DFT results

[DFT-HSE06] monoclinic Sr₂ZnBiAs (P2₁/m, #11): calculated energy band gap = 0.65 eV
[HSEsol+SOC] trigonal Co₂AlGe₂ (P3̄m1, #164), -2% biaxial strain parallel to (0001): calculated energy band gap = 0.00 eV
[DFT-HSE06] rhombohedral Li₃CuFe₃O₈ (R3̄m, #166): calculated energy band gap = 0.00 eV
[DFT-r2SCAN] C4H4N8 (P21/c): calculated energy band gap = 2.35 eV
[DFT-r2SCAN] tetragonal Y₂Pt₃ZnSn₄ (P4̄m2, #115): calculated energy band gap = 0.00 eV
[an optimally tuned hybrid with spin-orbit coupling] monoclinic lead niobate (PbNb₂O₆) (C2/c, #15): calculated energy band gap = 4.14 eV
[vdW-DF2] bunsenite (nickel monoxide): calculated energy band gap = 1.05 eV [experimental value: band gap = 3.8 eV (rocksalt, reflectance)]
[r²SCAN+rVV10] Ni2SbP (Pnma): calculated energy band gap = 0.00 eV
[DFT-HSE06] Cu2InGaO4 (R-3m), 2 + 2 superlattice: calculated energy band gap = 1.86 eV
[DFT-HSE06] orthorhombic lithium metatantalate (LiTaO₃) (Pnma, #62): calculated energy band gap = 4.77 eV [experimental value: LiTaO3 (R3c): band gap = 4.7 eV]
[DFT-HSE06] GeSiO4 (C2221): calculated energy band gap = 6.42 eV
[DFT-HSE06] tetragonal La₂MgAu₄Ge₃ (P4̄m2, #115): calculated energy band gap = 0.00 eV